Calculated properties

compound, symmetry, case, method, result, measured
TaNS, "Pmmn, orthorhombic", -, "r²SCAN+D4, averaged at 300 K", mean hole mass 0.29 mₑ, -
In3GaSe3S, -, "2D slab, biaxially strained in plane by -0.75%", GGA-PBEsol, mean electron mass 0.21 electron masses, -
O3-type NaCoO2, -, (0001) plane strained biaxially by +1%, DFT-LDA, volume 9.0 Å³ per atom, -
LiSrSnGe, "Cmcm, orthorhombic", -, GGA-PBEsol, resistivity at 300 K 25.0 μΩ cm, -
TiOsP, "P-62m, hexagonal", -, GGA-PBEsol, volume 13.6 Å³ per atom, -
half-Heusler LiZnAs, -, -, PBEsol+D3, volume 16.6 Å³ per atom, -
SrCdGe, "P-6m2, hexagonal", -, GGA-PBE, energy of formation -0.43 eV per atom, -
GaAs, "I-4m2, tetragonal", "Ga-site Si, biaxial ε∥ = -2% on (001), 6.25% Si", GGA-PBE, lattice constant a 3.997 Å; lattice constant c 5.897 Å; mean distance from the doped site to its 4 nearest neighbours 2.423 Å; change in volume per atom 0.486 %, -
Y2Ga2I, "P63/mmc, hexagonal", -, r²SCAN+rVV10, "spin polarisation of the current, negative for the minority spin 0.0 %; root-mean-square Fermi velocity 4.84 10⁵ m/s; lowest plasma frequency of any direction 1.47 eV; resistivity times mean free path 26.4 10⁻¹⁶ Ω m²; resistivity times mean free path, along the best axis 19.2 10⁻¹⁶ Ω m²; resistivity times mean free path, along the worst axis 108.1 10⁻¹⁶ Ω m²", -
SrBe2N2, "I4/mcm, tetragonal", -, LAK, volume 12.1 Å³ per atom, volume = 11.93 Å³/atom (diffraction)
TiCrGe, P-62m, -, GGA-PBE, density 6.53 g/cm³; energy above competing phases 55 meV/atom; cohesive energy 4.77 eV/atom; states at Fermi level 0.73 per eV per atom, -
ZrBeB, P63/mmc, -, anisotropic Eliashberg theory in PBEsol, superconducting temperature by anisotropic Eliashberg theory 0.7 K, -
InAuPdSn, P3m1, -, r2SCAN meta-GGA, lowest optical phonon at the zone centre (negative if imaginary) 78.04 cm⁻¹, -
ordered YSe0.25S0.75, "Pm-3m, cubic", -, PET-OMAD-S (machine-learned potential), volume 21.0 Å³ per atom, -
MnPdGa4, "P4/nbm, tetragonal", -, r2SCAN meta-GGA, density 7.41 g/cm³; energy above competing phases 115 meV/atom; cohesive energy 3.32 eV/atom; states at Fermi level 0.36 per eV per atom, -
ε-FeO(OH), Pmn21, -, "a learned potential, quasi-harmonic to first order, on a structure that the potential relaxed and DFT didn't", mean linear thermal expansion at 300 K by a learned potential 8.9 10⁻⁶/K; mean linear thermal expansion from 300 to 1000 K by a learned potential 11.3 10⁻⁶/K; mean Grüneisen parameter at 300 K by a learned potential 1.32; thermal pressure coefficient at 300 K by a learned potential 4.04 MPa/K; thermal expansion along a at 300 K by a learned potential 6.6 10⁻⁶/K; thermal expansion along b at 300 K by a learned potential 14.0 10⁻⁶/K, "linear thermal expansion coefficient = 8.7 10⁻⁶/K (give or take 2.3, at 300 K, by x-ray diffraction under pressure)"
Na5CN2, P-3m1, -, r2SCAN meta-GGA, volume 28.0 Å³ per atom, -
ordered Mg0.5Zn0.5O, "P-6m2, hexagonal", -, rigid-ion Morse (force field), volume 11.0 Å³ per atom, -
ZnBe2I4Br2, "P42/m, tetragonal", -, r²SCAN+rVV10, net moment 0.00 μB per atom, -
ordered Hf0.5Ti0.5O2 (100) surface, "I-4m2, tetragonal", d_slab = 7.8 Å, HSE03, theoretical band gap 4.34 eV, "Hf0.5Ti0.5O2 (orthorhombic, Pbcn): optical gap = 3.42 eV (film, annealed, indirect allowed transition, XPS Hf:Ti 0.38:0.62, optical absorption)"
TaVC2, P-6m2, -, r2SCAN meta-GGA, lowest optical phonon at the zone centre (negative if imaginary) 130.9 cm⁻¹, -
TiMo8Pt, "P2/m, monoclinic", spin-paired calculation, GGA-PBE, volume 15.8 Å³ per atom, -
half-Heusler HfNiSn, -, -, SCAN, volume 18.3 Å³ per atom, volume = 18.76 Å³/atom (diffraction)
Ca5TlGe2, I4/mcm, -, GGA-PBE, energy of formation -0.55 eV per atom, -